DFT results

We ran DFT (r2SCAN) on the (0001) surface of Ag2GeTeO6 (R3) and found that its surface energy is 0.45 J/m².
We ran DFT-PBEsol on ScPSe (No. 129) and found that its lattice constant a is 3.560 Å and its lattice constant c is 8.248 Å.
We ran DFT (r2SCAN) on Fe2RuZnN (No. 123) and found that its states at the Fermi level per eV per atom of its element (Fe 3d) is 0.75, its states at the Fermi level per eV per atom of its element (Ru 4d) is 0.85, its states at the Fermi level per eV per atom of its element (Zn 3d) is 0.012 and its states at the Fermi level per eV per atom of its element (N 2p) is 0.098.
When IrCu7 (P4/mmm) is calculated with PET-OMat-S (machine-learned potential), the bulk modulus is 161 GPa.
We ran r2SCAN+rVV10 on amorphous Si0.7Ca0.3O1.7 (remark: a learned potential made the glass) and found that its harmonic heat capacity (500 K) is 0.930 J/(g K) and its harmonic heat capacity (600 K) is 0.982 J/(g K).
We ran DFT (r2SCAN) on SrRh6Sn3Si (No. 187) and found that its field gradient Vzz (Sr) is -1.81 ×10²¹ V/m², its field gradient's asymmetry (Sr) is 0.00, its quadrupole coupling size (Sr) is 13.4 MHz, its highest NQR line (Sr) is 2.23 MHz, its field gradient Vzz (Sn) is 12.3 ×10²¹ V/m² and its field gradient's asymmetry (Sn) is 0.53.
When TiZnIn2 (No. 123) (on the lattice of ScZnIn2) is calculated with DFT (r2SCAN) (remark: doubtful: differences from other cells or methods may come from unequal k-meshes, smearings or other settings), the lowest optical phonon at the zone centre (negative if imaginary) is 79.80 cm⁻¹.
In experiments on Mn2AlB2 (Cmmm), the band gap is 0 eV (metallic, no gap). We ran PBEsol+DMFT at 600 K with a fixed double counting, paramagnetic on MAB phase Mn2AlB2 (No. 65) and found that its paramagnet's gap by DMFT is 0.0 eV, its mass enhancement by DMFT is 2.12, its electronic heat capacity coefficient γ by DMFT, per formula unit is 34.1 mJ/(mol K²), its largest instantaneous local moment along one axis by DMFT is 2.04 μB and its lasting local moment by DMFT is 0.80 μB.
We ran r2SCAN with HSE06 band edges on a V_Li center in Li5NbO5 (No. 12) (site 2a at 0 0 0) and found that its zero phonon line (electron capture at charge 0) is 3.30 eV, its relaxation energy (electron capture at charge 0) is 1.40 eV, its mean phonon energy (electron capture at charge 0) is 63 meV, its lower bound on the Huang Rhys factor (electron capture at charge 0) is 22.2, its classical barrier to nonradiative capture (electron capture at charge 0) is 0.65 eV and its emission peak if radiative (electron capture at charge 0) is 1.90 eV.
We ran DFT (r2SCAN) on La2Pt3Zn6 (P-62m) and found that its electrons per atom (filled shells, Zn 3d) is 10 and its band centre from the Fermi level (filled shells, Zn 3d) is -7.50 eV.
When a film of β-Mn-type Mo3Al2C (100) on tetragonal Fe2B (001) is calculated with r2SCAN+rVV10, the work of separation is 4.43 J/m², the shortest distance across is 1.57 Å and the contact potential is -1.13 eV.
When Ba2PdGa10 (No. 139) is calculated with DFT (r2SCAN), the width of hyperbolic range is 0.00 eV and the mean interband ε2 from 800 to 2500 nm is 40.
We ran r2SCAN+rVV10 with HSE06 band edges on a V_S center in C20H10BF2N3S4 (No. 2) (site 2i at 0.32 0.04 0.89, in equilibrium with the phases into which the crystal would decompose) (remark: further charges may be stable) and found that its formation energy with Fermi level at valence band top (charge +2) is 4.36 eV and its formation energy with Fermi level at valence band top (charge 0) is 3.50 eV.
When Ba3Al2MoO9 (No. 164) (at 2 GPa) is calculated with DFT-PBEsol, the volume is 12.0 Å³ per atom.
We ran DFT (r2SCAN) on Y2HfIr4Ga3 (P-4m2) and found that its colour CIELAB (L*) is 74, its colour CIELAB (a*) is 4, its colour CIELAB (b*) is -4 and its colour CIELAB (C*) is 6.
We ran r2SCAN+rVV10 on AgSb2 (P21/c) and found that its mean electron effective mass is 0.19 electron masses.